| formula | symmetry | case | theory | mean atomic volume [Å3/atom] | experiment |
|---|---|---|---|---|---|
| orthorhombic Ag2Sn | Pnma, No. 62 | - | DFT (r2SCAN) | 19.8 | - |
| hexagonal LiEuP | P63/mmc, No. 194 | - | r2SCAN+rVV10 | 20.3 | - |
| rhombohedral Nb2Mo3 | R-3m, No. 166 | - | PET-OMat-S (machine-learned potential) | 16.7 | - |
| orthorhombic NaCaP | Amm2, No. 38 | - | DFT (r2SCAN) | 23.5 | - |
| orthorhombic La2Rh3Sn5 | Ibam, No. 72 | - | DFT (r2SCAN) | 22.8 | volume 22.12 Å³/atom (diffraction) |
| trigonal Zr2TaC3 | P-3m1, No. 164 | - | DFT (r2SCAN) | 12.3 | - |
| hexagonal Ba4Cd3O4S3 | P63mc, No. 186 | - | DFT (r2SCAN) | 23.6 | - |
| tetragonal GaAlN2 | P4/mmm, No. 123 | -2% strain applied along the [001] axis | optB88-vdW | 9.1 | - |
| rock-salt BaS | Fm-3m | - | PBE+D3(BJ) | 32.4 | volume 32.58 Å³/atom (diffraction) |
| orthorhombic Be4CrF11 | Pmna, No. 53 | - | r2SCAN+U+rVV10 | 16.7 | - |
| orthorhombic ThRe2B2C | Immm, No. 71 | spin polarisation off | DFT (r2SCAN) | 13.2 | - |
| trigonal AlB2N2P | P3m1, No. 156 | -3% isotropic strain within the (0001) plane | LAK | 9.2 | - |
| monoclinic tantalum triselenide | P21/m, No. 11 | - | r2SCAN+rVV10 | 21.9 | - |
| tetragonal MgZnTe2 | P-4m2, No. 115 | - | DFT-PBEsol | 30.6 | - |
| ThRu2 | Fd-3m | - | DFT (r2SCAN) | 18.6 | volume 18.67 Å³/atom (diffraction) |
| orthorhombic K2BrClF2 | Cmcm, No. 63 | - | r2SCAN+rVV10 | 30.0 | - |